Compound	Space group	Case	Theory	Remark	Result	experimental value
antifluorite disodium telluride	-	-	DFT-PBEsol	-	lowest optical-branch frequency at the BZ center (negative for an imaginary mode) 137.5 cm-1; average high-frequency dielectric constant 4.374; average lattice thermal conductivity at 300 K 3.450 W/m-K; mean κ_lat of the monoisotopic crystal at T = 300 K 3.482 W/m-K; n∞ (orientational average) 2.091; birefringence n∥ − n⊥ relative to the optic axis 0.000	-
SrGa2Br5Cl	P2_12_12_1	-	r2SCAN+rVV10	-	ΔHf -1.46 eV/atom	-
gadolinium hexaboride	Pm-3m	-	DFT (r2SCAN)	-	ρ_calc 5.35 g/cm³; formation energy with respect to competing phases -32 meV/atom; cohesive energy 6.38 eV/atom; DOS at EF 0.15 per eV per atom	density 5.3 g/cm³ (cubic, CsCl type)
ZnSnF6	R-3	gap: HSE06, wavelength: 589, thickness: 500	an independent-particle absorption spectrum (r2SCAN, shifted to HSE06's gap)	-	computed offset of the absorption edge above Eg 0.65 eV; polarization anisotropy of the absorption onset 0.03 eV; α(589 nm) 0.00 per μm; maximum theoretical power conversion efficiency (PCE) of a solar absorber layer 500 nm thick 0.0 %; Abbe number 79.9	-
In2ICl	Amm2	-	DFT (r2SCAN)	-	ρ_calc 4.75 g/cm³; formation energy with respect to competing phases 37 meV/atom; cohesive energy 2.56 eV/atom	-
Zn(NH3)I	C2/m	-	HSE06+D3	-	ΔHf -0.42 eV/atom	-
intermetallic Mn4FePt	Cmmm	-	DFT (r2SCAN)	-	ΔHf -0.23 eV/atom	-
CaMg2N2	P-3m1	-	DFT (r2SCAN)	-	me* 0.25 m_e	-
CuSi2P3	Cc	-	DFT (r2SCAN)	-	ΔHf -0.27 eV/atom	-
tantalum bromide (Ta2Br)	C2/m	on the lattice of Ta2Cl	DFT-PBEsol	-	computed VBM–CBM gap 0.00 eV	-
rubidium oxide (RbO)	P6_3/mmc	-	DFT-PBE	doubtful	reciprocal of the direction-averaged inverse hole effective mass 2.545 m_e	-
calcium copper arsenide (CaCuAs)	P6_3/mmc	compare: mixture	DFT-PBEsol	-	V0 (PBEsol) 19.30 A^3/atom; PBEsol formation energy -0.828 eV/atom	-
barium cadmium uranium oxide (Ba2CdUO6)	Fm-3m	-	DFT (r2SCAN)	-	ρ_calc 7.40 g/cm³; cohesive energy 5.72 eV/atom	-
Cd5ZnS2Se4	P3m1	-	PET-OMat-S (machine-learned potential)	-	bulk modulus 49 GPa	-
Ba(ClO4)Cl	Pmn2_1	-	DFT (r2SCAN)	-	ρ_calc 3.72 g/cm³; formation energy with respect to competing phases 46 meV/atom; cohesive energy 3.52 eV/atom	-
β-sodium azide	-	-	DFT (r2SCAN)	-	me* 1.49 m_e	-
Pb3CGe2	F222	-	DFT-PBEsol	-	near-Fermi-level density of states (DOS, window half-width ≈ 0.4 eV) 0.278 states/eV per atom	-
barium thorium copper germanide (BaTh3Cu2Ge4)	R-3m	-	DFT (r2SCAN)	-	ρ_calc 8.19 g/cm³; cohesive energy 5.05 eV/atom; DOS at EF 0.27 per eV per atom	-
vanadium tantalum carbide (VTaC2)	I4_1/amd	Mo_Ta, 1 in 8	PET-OMat-S (machine-learned potential)	-	substitution energy 1.25 eV	-
potassium lithium oxide (KLiO)	P4/nmm	-	hybrid DFT (HSE06)	-	computed VBM–CBM gap 4.50 eV	-
lithium zirconium ruthenium germanide (LiZrRuGe)	F-43m	-	DFT-PBEsol	-	logarithmically averaged phonon energy ħω_log 17.2 meV; London penetration depth λL in the clean limit 65 nm; clean-limit coherence length 18 nm; relative width of the superconducting gap distribution on the Fermi surface 17 %; twice the first moment of the Eliashberg function α²F(ω) 381 meV²; μ₀H_c(0 K) 210 mT	-
digold trioxide	Fdd2	-	hybrid DFT (HSE06)	-	computed VBM–CBM gap 2.54 eV	-
chalcopyrite BeSnAs2	I-42d	(110) facet, 7.9 Å film	RPBE	doubtful: it includes the strain energy of another functional's geometry	specific surface energy 0.68 J m⁻²	-
wurtzite carborundum	-	+1% biaxial strain in the (10-10) plane	PET-OMat-S+D3(BJ) (machine-learned potential)	-	volume 10.5 A^3/atom	unstrained SiC (P63mc): volume 10.34 Å³/atom (diffraction)
PbLaBS4	P21	-	DFT (r2SCAN)	-	ΔHf -1.27 eV/atom	-
Ti3RuOs2	P-3m1	-	DFT-PBEsol	-	near-Fermi-level density of states (DOS, window half-width ≈ 0.4 eV) 0.238 states/eV per atom; shear modulus (VRH average) 132.6 GPa; E_VRH 339.7 GPa; maximum phonon frequency at Γ (simulation cell) 300.9 cm-1; formation energy referenced to the Pm-3m phases of TiOs and TiRu -0.283 meV/atom; Poisson's ratio (Hill) 0.281	-
rutile-type silicon(IV) oxide	-	-	DFT-PBE	-	reciprocal of the direction-averaged inverse hole effective mass 1.273 m_e	-
sodium niobium nitride (NaNbN2)	R-3m	-	MACE-MPA-0 (machine-learned potential)	-	volume 12.4 A^3/atom	-
intermetallic Fe5Co3	P4/mmm	-	DFT (r2SCAN)	-	volume 11.4 A^3/atom	-
Hf2Os2SiH5	I4mm	-	the learned potential PET-MAD, at its own relaxed structure and not DFT's	-	volume V after geometry optimisation with a machine-learned force field 9.29 A^3/atom; E_f (MLIP energies, MLIP-relaxed geometries) -0.300 eV/atom; energy relative to competing phases from a machine-learning potential at its own optimized geometries 146 meV/atom	-
KAs4O6I	P6/mmm	-	r2SCAN+rVV10	without LO-TO splitting	maximum zone-center phonon frequency (no LO-TO splitting) 792 cm-1	-
PdAsS	P2_13	-	PET-OMAD-S (machine-learned potential)	-	volume 17.4 A^3/atom	volume 17.56 Å³/atom (diffraction)